DFT results

Task: estimate the r2SCAN+rVV10 result for lanthanum palladium antimonide (La4Pd3Sb8) [P-4m2, no. 115].
Answer: energy above hull 24 meV/atom, cohesive energy 4.50 eV/atom, states at Fermi level 0.63 per eV per atom, unenhanced Sommerfeld coefficient 22.5 mJ/(mol K²), density 7.60 g/cm³ and formation energy with spin-orbit coupling -0.990 eV/atom

Q: What does PET-OMAD-S (machine-learned potential) give for 2H-gold (Au)?
A: The lowest optical phonon at the zone centre (negative if imaginary) is 41.01 cm⁻¹, the mean linear thermal expansion coefficient at 300 K is 16.55 10⁻⁶/K, the mean Grüneisen parameter at 300 K is 3.324, the heat capacity at constant pressure at 300 K is 25.75 J/(mol K) and the entropy at 298.15 K is 48.70 J/(mol K).
As measured, Au (Fm-3m) has a Grüneisen parameter of 2.9 (298 K, from compiled expansion) and a heat capacity of 25.4 J/(mol K) (bulk). As measured, Au (fcc, Fm-3m) has a linear thermal expansion coefficient of 14.4 10⁻⁶/K (293 to 373 K) and a standard entropy of 47.4 J/(mol K) (298.15 K).

Q: What does r2SCAN give for Ba3AgBiO6 [R-3c]?
A: The isochoric heat capacity (50 K) is 79 J/(mol K), the isochoric heat capacity (100 K) is 146 J/(mol K), the isochoric heat capacity (200 K) is 214 J/(mol K), the isochoric heat capacity (298 K) is 242 J/(mol K), the isochoric heat capacity (600 K) is 265 J/(mol K) and the isochoric heat capacity (1000 K) is 271 J/(mol K).

Task: estimate the r2SCAN result for NiCo3Si4 [R3].
Answer: entropy at 298.15 K 167.52 J/(mol K)

Task: estimate the r2SCAN result for AlInN2 [Pmn21].
Answer: lowest optical phonon at the zone centre (negative if imaginary) 106.0 cm⁻¹, mean linear thermal expansion coefficient at 300 K 3.456 10⁻⁶/K, mean Grüneisen parameter at 300 K 0.768, heat capacity at constant pressure at 300 K 69.80 J/(mol K) and entropy at 298.15 K 64.36 J/(mol K)

Q: What does PBEsol+DMFT give for CoPdNi6 intermetallic [P-6m2, no. 187]?
A: The electronic heat capacity coefficient γ is 198.48 mJ/(mol K²).

Q: What does r2SCAN+U give for lanthanum vanadium oxide (La11V4O26) [P-1, no. 2]?
A: The energy above hull is 0.0 meV/atom, the states at Fermi level is 0.22 per eV per atom, the unenhanced Sommerfeld coefficient is 21.3 mJ/(mol K²) and the density is 5.43 g/cm³.

Task: estimate the PET-MAD, by thermodynamic integration result for palladium platinum arsenide (Pd3PtAs8) [R-3, no. 148].
Answer: melting point by a universal potential 1139 K, heat of fusion by a universal potential 444 kJ/mol and change of volume on melting by a universal potential 8.5 %

Q: What does r2SCAN give for Fe5Al intermetallic [C2/m, no. 12]?
A: The energy above hull is 0.0 meV/atom, the cohesive energy is 4.62 eV/atom, the states at Fermi level is 0.49 per eV per atom, the unenhanced Sommerfeld coefficient is 6.90 mJ/(mol K²) and the density is 7.10 g/cm³.

Task: estimate the r2SCAN result for FeRuP [Pnma].
Answer: energy above hull 33 meV/atom, cohesive energy 5.18 eV/atom, states at Fermi level 0.51 per eV per atom, unenhanced Sommerfeld coefficient 3.63 mJ/(mol K²) and density 8.82 g/cm³

Task: estimate the PBEsol+DMFT result for the (100) surface of SrMg2Rh2 [P4/mbm] (3.9 Å film).
Answer: electronic heat capacity coefficient γ 4.090 mJ/(mol K²)

Task: estimate the r2SCAN result for MnP-type platinum monogermanide (PtGe) [Pnma, no. 62].
Answer: energy above hull 0.0 meV/atom, cohesive energy 5.25 eV/atom, states at Fermi level 0.24 per eV per atom, unenhanced Sommerfeld coefficient 1.12 mJ/(mol K²), density 13.54 g/cm³ and formation energy with spin-orbit coupling -0.438 eV/atom
As measured, it has a Sommerfeld coefficient of 1.39 mJ/(mol K²) (below 6 K, from the heat capacity, on a polycrystal) and a formation enthalpy of -90.79 kJ/mol (direct synthesis calorimetry).

Task: estimate the r2SCAN result for Zr2CuGa3 intermetallic [Cm, no. 8].
Answer: energy above hull 0.0 meV/atom, cohesive energy 4.56 eV/atom, states at Fermi level 0.33 per eV per atom, unenhanced Sommerfeld coefficient 4.68 mJ/(mol K²) and density 7.49 g/cm³

Task: estimate the PBEsol+DMFT result for Y3PdAg2 intermetallic [P4/mmm, no. 123].
Answer: electronic heat capacity coefficient γ 11.274 mJ/(mol K²)

Q: What does PBEsol+DMFT give for the (100) ThCr2Si2-type TbFe2Ge2 surface [I4/mmm, no. 139] (thickness t = 4.0 Å)?
A: The electronic heat capacity coefficient γ is 56.00 mJ/(mol K²).

Q: What does r2SCAN+U give for ordered Ba0.5Sr0.5MnO3 [P63/mmc, no. 194]?
A: The isochoric heat capacity (50 K) is 16.5 J/(mol K), the isochoric heat capacity (100 K) is 41.5 J/(mol K), the isochoric heat capacity (200 K) is 78.0 J/(mol K), the isochoric heat capacity (298 K) is 97.0 J/(mol K), the isochoric heat capacity (600 K) is 116.5 J/(mol K) and the isochoric heat capacity (1000 K) is 121.5 J/(mol K).

Task: estimate the PBEsol+DMFT result for the (001) PdAsS surface [P213, no. 198] (thickness t = 5.9 Å).
Answer: electronic heat capacity coefficient γ 2.517 mJ/(mol K²)

Task: estimate the r2SCAN result for SrCu2Al3 intermetallic [Cmcm, no. 63].
Answer: energy above hull 0.0 meV/atom, cohesive energy 3.74 eV/atom, states at Fermi level 0.19 per eV per atom, unenhanced Sommerfeld coefficient 2.70 mJ/(mol K²) and density 4.47 g/cm³

Task: estimate the PBEsol+DMFT result for vanadium tetraphosphide (VP4) [C2/c, no. 15].
Answer: electronic heat capacity coefficient γ 7.585 mJ/(mol K²)

Q: What does PBEsol+DMFT give for Re3VS4Te4 [R3m, no. 160] (at the lattice parameters of Re3SnS4Te4)?
A: The electronic heat capacity coefficient γ is 11.20 mJ/(mol K²).

Task: estimate the r2SCAN+rVV10 result for lanthanum gold arsenide (La6AuAs5) [C2/m, no. 12].
Answer: energy above hull 43 meV/atom, cohesive energy 5.34 eV/atom, states at Fermi level 0.48 per eV per atom, unenhanced Sommerfeld coefficient 13.6 mJ/(mol K²), density 6.61 g/cm³ and formation energy with spin-orbit coupling -1.631 eV/atom

Q: What does r2SCAN give for LaScGa intermetallic [P4/nmm, no. 129]?
A: The energy above hull is 0.0 meV/atom, the cohesive energy is 4.14 eV/atom, the states at Fermi level is 0.36 per eV per atom, the unenhanced Sommerfeld coefficient is 2.52 mJ/(mol K²) and the density is 5.24 g/cm³.

Task: estimate the PBEsol+DMFT result for BaMnGa2Ge [P4/mmm] (+1.2% biaxial strain in the (100) plane).
Answer: electronic heat capacity coefficient γ 7.830 mJ/(mol K²)

Q: What does PBEsol+DMFT give for NbCo4Cu intermetallic [F-43m, no. 216]?
A: The electronic heat capacity coefficient γ is 45.210 mJ/(mol K²).